First-principles data

DFT-PBEsol run on ordered MgZn₀.₅Cd₀.₅HfO₄ (No. 44), keeping the Mg₂ZnCdPt₂O₈ lattice finished: computed lowest direct band-gap energy E_dir = 3.163 eV
HSE06+D3 run on LiI (No. 164) finished: computed lowest direct band-gap energy E_dir = 5.219 eV; vs measured: LiI (Fm-3m): optical gap 5.94 eV (lowest exciton peak)
DFT-HSE06 run on Cd2Zn5Te7 (R3m), +0.5% biaxial strain in the (0001) plane finished: computed lowest direct band-gap energy E_dir = 1.782 eV
HSE06+D3 run on HfPt2S6 (R-3), sheet, 3 layers finished: computed lowest direct band-gap energy E_dir = 2.383 eV
DFT-HSE06 run on InS (No. 58), biaxially strained by +1.6% in the (001) plane, cell otherwise fixed (remark: doubtful: the result may owe much to the strain of another method's geometry) finished: computed lowest direct band-gap energy E_dir = 2.466 eV; vs measured: unstrained InS (orthorhombic, Pnnm): smallest direct gap 2.58 eV (single crystal, 10 K, optical absorption)
DFT-HSE06 run on Ga₂CuPSe₂ (No. 119) finished: computed lowest direct band-gap energy E_dir = 1.277 eV, hole effective mass (harmonic mean over directions) = 0.291 m0
DFT-r2SCAN run on Ga₄BaO₇ (No. 31), biaxially strained by +1% in the (001) plane, cell otherwise fixed finished: computed lowest direct band-gap energy E_dir = 3.393 eV
WC run on ordered Ba₀.₅Sr₀.₅BF₅ (No. 44) finished: computed lowest direct band-gap energy E_dir = 7.112 eV
DFT-r2SCAN run on 2H-AlAgO₂ finished: computed lowest direct band-gap energy E_dir = 3.014 eV
TASK run on Cs₄PI (No. 166) finished: computed lowest direct band-gap energy E_dir = 2.061 eV
DFT-HSE06 run on TaAlPb₂O₆ (No. 225) finished: computed lowest direct band-gap energy E_dir = 3.757 eV, hole effective mass (harmonic mean over directions) = 0.435 m0
evGW@r2SCAN run on Y₄C₃ (No. 220), 1.5 GPa finished: computed lowest direct band-gap energy E_dir = 0.870 eV
GW (G0W0 from r2SCAN) run on Cd₆S₂SeTe₃ (No. 8), biaxially strained by +2% in the (001) plane, cell otherwise fixed finished: computed lowest direct band-gap energy E_dir = 1.212 eV
WC run on ordered Ga₀.₂₅Al₀.₇₅As₀.₇₅Sb₀.₂₅ (No. 8), (100) in-plane biaxial strain of -0.5% finished: computed lowest direct band-gap energy E_dir = 1.068 eV
HSE06+D3 run on GaCl₂Br (No. 12) finished: computed lowest direct band-gap energy E_dir = 5.125 eV
HSE06@PBE run on AlIn₂Sb₃ (No. 44), (010) slab, slab thickness = 20.3 Å finished: computed lowest direct band-gap energy E_dir = 1.143 eV
HISS+SOC run on BaSrPb4Te6 (C2/m), -1.2% uniaxial strain along [010] (remark: doubtful: the step to a band edge, which was taken from another method's bands, may not hold here) finished: computed lowest direct band-gap energy E_dir = 1.061 eV
GLLB-SC run on GaInRb₂As₂O (No. 8), 1 GPa finished: computed lowest direct band-gap energy E_dir = 2.053 eV
RS-DDH run on Mo₂PbSrO₈ (No. 82), -0.8% [001] uniaxial strain finished: computed lowest direct band-gap energy E_dir = 5.299 eV
DFT-HSE06 run on Nb₂O₅ (No. 12), strained +4.5% in shear between [001] and [010] finished: computed lowest direct band-gap energy E_dir = 4.242 eV, energy relative to the unstrained structure = 2.406 meV/atom, shear stress σ_s = 0.977 GPa; vs measured: unstrained Nb2O5 (orthorhombic T-phase, Pbam): band gap 3.42 eV (powder, UV-vis spectroscopy)
GW (G0W0 from PBE) run on BiInSnTe₄, 2D sheet, uniaxially strained by +2% along a shortest lattice vector finished: computed lowest direct band-gap energy E_dir = 1.092 eV
DD-r2SCANH run on alpha-TeO₂, +2% strain along [001], no Poisson relaxation finished: computed lowest direct band-gap energy E_dir = 4.839 eV; vs measured: unstrained TeO2 (alpha-TeO2 (paratellurite), P41212): smallest direct gap 3.79 eV (powder, diffuse reflectance spectroscopy)
AM05 run on Hf₃Si₃N₈ (No. 146), (0001) in-plane biaxial strain of +1.5% finished: computed lowest direct band-gap energy E_dir = 2.686 eV
DFT-HSE06 run on In3Ga2Sb2As3 (Cm) finished: computed lowest direct band-gap energy E_dir = 0.340 eV